DFT results

1. KRhPb3 in Pm-3m: DFT (PBE) theoretical VBM–CBM gap 0.00 eV
2. AlSb in F-43m: rSCAN theoretical VBM–CBM gap 1.49 eV [observed: band gap 1.58 eV (sphalerite, 300 K, indirect)]
3. high-pressure orthorhombic FeP4: hybrid DFT (HSE06) theoretical VBM–CBM gap 1.85 eV [observed: FeP4 (monoclinic, P21/c): band gap 0.32 eV (300 K, thermal gap, twice the resistivity activation energy, resistivity vs temperature)]
4. CaB2C2 in I4/mcm: hybrid DFT (HSE06) theoretical VBM–CBM gap 1.00 eV
5. rock-salt SrSe in Fm-3m, -2.4% uniaxial strain along [110]: DFT-LDA theoretical VBM–CBM gap 2.03 eV [observed: unstrained SrSe (NaCl structure, Fm-3m): band gap 3.81 eV (2 K, indirect, X-Gamma)]
6. RbO3Cl in R3m: DFT-LDA theoretical VBM–CBM gap 5.09 eV
7. Al2PAs in R3m: WC theoretical VBM–CBM gap 1.26 eV
8. rock-salt NaBr in Fm-3m, -1% biaxial strain in the (110) plane: hybrid DFT (HSE06) theoretical VBM–CBM gap 5.28 eV [observed: unstrained NaBr (Fm-3m): band gap 7.1 eV]